Simulation summary

Calculations on tetragonal bismuth cobaltite (double counting: following, kelvin: 600) with PBEsol+DMFT at 600 K, paramagnetic yield a gap of the paramagnet by DMFT of 1.8 eV, a paramagnet's largest lasting local moment along one axis by DMFT of 3.7 μB and a largest instantaneous local moment along one axis by DMFT of 3.70 μB. When BiCoO3 (tetragonal perovskite, P4mm) is measured, the band gap is 1.7 eV (powder, soft X-ray emission and absorption).

With PBEsol+DMFT at 600 K, paramagnetic, we obtain for Ba2Mn3Sb2O2 (I4/mmm) (double counting: following, kelvin: 600) a gap of the paramagnet by DMFT of 1.4 eV, a paramagnet's largest lasting local moment along one axis by DMFT of 4.8 μB and a largest instantaneous local moment along one axis by DMFT of 4.83 μB.